Cu2PdGe (I-4m2) | DFT-r2SCAN | per-atom electron population of the occupied Ge(4p) states: 3.1 | centroid of the occupied Ge 4p PDOS (E_F = 0): -4.27 eV
Na3La3PaS8 (R-3m) | DFT-HSE06 | calculated band-gap energy: 1.68 eV
Ti5Sb3 (#62) | DFT-r2SCAN | mean atomic volume: 19.1 Å3/atom [observed: volume = 19.00 Å³/atom (diffraction)]
titanium trichloride (#15), T = 300 K | r2SCAN+U+rVV10 | κ_L,a: 3.9 W/(m K) | κ_L,b: 3.8 W/(m K) | κ_lat (c axis): 0.78 W/(m K)